{"compound": "GaB5P6", "space_group": "P3m1, no. 156", "system": "+1.5% biaxial strain in the (10-10) plane", "method": "SevenNet-l3i5 (machine-learned potential)", "E_strain [meV atom⁻¹]": 3.891, "average of the two in-plane principal stresses (tension taken as positive) [GPa]": 2.602}
{"compound": "Pt2MnSe6", "space_group": "C2/m, no. 12", "method": "HLE16", "largest single-site spin moment (m_max) [μB]": 4.050}
{"compound": "lutetium on an indium arsenide (001) substrate", "method": "DFT-r2SCAN", "areal energy density of the interface [J m-2]": -2.66}
{"compound": "PuCrPbO6", "space_group": "P-31c, no. 163", "method": "r²SCAN+U", "depth of the other spin channel's band edge below the valence band maximum [eV]": 0.47, "fully spin-polarised energy range at the bottom of the conduction band [eV]": 0.59}
{"compound": "sodium tetraiodoaluminate", "space_group": "I-4, no. 82", "system": "Ga on the Al site (GaAl), 1 in 8", "method": "DFT-HSE06", "lattice constant a [Å]": 7.344, "mean dopant–neighbour distance over the 4 closest atoms [Å]": 2.567, "relative change in volume per atom [%]": 0.893}
{"compound": "Zn3Au2PtHf3", "space_group": "P-62m, no. 189", "method": "DFT-r2SCAN", "magnitude of the Zn quadrupole coupling constant [MHz]": 2.59, "highest Zn NQR frequency [MHz]": 0.774}
{"compound": "Sn7Sc3", "space_group": "Cmmm, no. 65", "method": "DFT-r2SCAN", "real dielectric function ε1(633 nm)": -9.7, "imaginary part of the dielectric function at 633 nm": 29}
{"compound": "Pt4Ti3Sb4", "space_group": "I-42m, no. 121", "system": "holes in the valence band", "method": "HSE06 + spin-orbit coupling", "max. power factor/τ (T = 300 K) [×10¹⁰ W/(m K² s)]": 19, "max. power factor/τ (T = 600 K) [×10¹⁰ W/(m K² s)]": 42, "max. power factor/τ (T = 900 K) [×10¹⁰ W/(m K² s)]": 53}
{"compound": "SrPd2GeAs", "space_group": "I4mm", "method": "DFT-r2SCAN", "incompressibility [GPa]": 90}
{"compound": "C14H13AgN2O10", "space_group": "P-1, no. 2", "method": "r²SCAN+rVV10", "electron band mass [mₑ]": 8.20}
{"compound": "Fe2Er3Ge3", "space_group": "Cmcm, no. 63", "method": "DFT-r2SCAN", "total moment (4f moments not included) [μB per formula unit]": 0.00}
{"compound": "TiCu2Rb2S4(101) surface", "space_group": "P42/mcm, no. 132", "system": "terminated by S over S, from the bulk band edges", "method": "DFT-r2SCAN", "E_vac − E_VBM [eV]": 4.66}
{"compound": "ordered HgS0.125Se0.875", "space_group": "P3m1, no. 156", "method": "DFT-PBEsol", "lowest ω_opt(Γ) (< 0 if imaginary) [cm-1]": 13.01, "lattice thermal conductivity (κxx + κyy + κzz)/3 at 300 K [W/m-K]": 0.823, "κ_lat ⊥ c at 300 K [W/m-K]": 0.720, "κL,c(300 K) [W/m-K]": 1.027, "lattice thermal conductivity (κxx + κyy + κzz)/3 at 300 K with one isotope per element [W/m-K]": 0.825}
{"compound": "VTi2MgO6", "space_group": "R3, no. 146", "method": "r²SCAN+U", "incompressibility [GPa]": 186}
{"compound": "Th8Al4H11", "space_group": "P-42m", "method": "DFT-r2SCAN", "ε2^inter(3 eV)": 8.1, "ε2^inter(5 eV)": 8.3}
{"compound": "delafossite copper scandium oxide", "space_group": "R-3m, no. 166", "method": "DFT-r2SCAN", "frequency of the highest phonon mode [cm-1]": 747, "maximum longitudinal phonon frequency at the Gamma point [cm-1]": 747, "average phonon wavenumber [cm-1]": 335, "Debye temperature from the mean lattice vibrational frequency [K]": 642, "max. phononic bandgap width [cm-1]": 49, "vibrational energy at 0 K [meV atom⁻¹]": 62.3}
{"compound": "Ru4NbY3", "space_group": "P4/mmm, no. 123", "method": "DFT-r2SCAN", "formation enthalpy [eV atom⁻¹]": -0.34}
{"compound": "Au2Ag9Ba3", "space_group": "Immm, no. 71", "method": "DFT-r2SCAN", "real dielectric function ε1(633 nm)": -7.9, "imaginary part of the dielectric function at 633 nm": 13}
{"compound": "CaFe2CmO6", "space_group": "P-1, no. 2", "method": "r²SCAN+U", "mean Bader charge on calcium atoms [e]": 1.61, "mean Bader charge on iron atoms [e]": 1.93, "⟨q_Bader⟩(Cm) [e]": 2.14, "mean Bader charge on oxygen atoms [e]": -1.27}
{"compound": "NiMn2GaO6", "space_group": "P1", "method": "r²SCANh", "calculated smallest valence-to-conduction band separation at the same k-point [eV]": 1.13, "crystal density [g/cm3]": 5.80, "decomposition energy ΔEd (compound minus competing phases) [meV atom⁻¹]": 53}
{"compound": "cadmium metatantalate", "space_group": "C2/m, no. 12", "method": "HSE06+BSE", "binding energy E_bind of the lowest momentum-direct exciton [eV]": 0.592, "BSE refractive index at 589 nm": 2.145}
{"compound": "GaAu5Y6", "space_group": "Immm, no. 71", "method": "DFT-r2SCAN", "N_4d(EF) of Y in states/(eV·Y atom)": 0.60, "N_5d(EF) of Au in states/(eV·Au atom)": 0.075, "N_4s(EF) of Ga in states/(eV·Ga atom)": 0.033, "N_4p(EF) of Ga in states/(eV·Ga atom)": 0.58}
{"compound": "La2Sb2TeS", "space_group": "P4mm, no. 99", "method": "r²SCAN+rVV10", "calculated energy band gap [eV]": 0.00}
{"compound": "ordered Mg0.2Cd0.8S", "space_group": "R3m, no. 160", "method": "r²SCAN+rVV10", "convex hull distance ΔE_hull [meV atom⁻¹]": 16, "energy of cohesion [eV atom⁻¹]": 3.20, "crystal density [g/cm3]": 4.30}
{"compound": "InAg4Mg5", "space_group": "P4/mmm, no. 123", "method": "DFT-r2SCAN", "incompressibility [GPa]": 63}
{"compound": "Eu3SiO6", "space_group": "Cmc21", "method": "DFT-r2SCAN", "electric field gradient Vzz at Si [×10²¹ V/m²]": -1.12, "quadrupole asymmetry parameter for silicon": 0.47}
{"compound": "GaCuFe2", "space_group": "P4/mmm, no. 123", "method": "DFT-HSE06", "calculated energy band gap [eV]": 0.00}
{"compound": "hcp tin", "space_group": "P63/mmc, no. 194", "method": "DFT-r2SCAN", "cell volume per atom [Å³/atom]": 26.9, "expt.": "Sn (I41/amd): volume = 27.05 Å³/atom (diffraction)"}
{"compound": "VMnLiF6", "space_group": "P321, no. 150", "method": "r²SCAN+U", "volume magnetization μ0M [T]": 0.34}
{"compound": "AuOF", "space_group": "R-3, no. 148", "method": "DFT-r2SCAN", "shortest Au–F bond length [Å]": 1.92, "shortest Au–O bond length [Å]": 1.98}
{"compound": "V3FeZn2O8", "space_group": "R-3m, no. 166", "method": "r²SCAN+U and HSE06", "maximum polar-mode LO frequency ωLO [cm-1]": 689}
{"compound": "Al2Au4MgSr", "space_group": "R-3m, no. 166", "method": "DFT-r2SCAN", "formation enthalpy [eV atom⁻¹]": -0.57}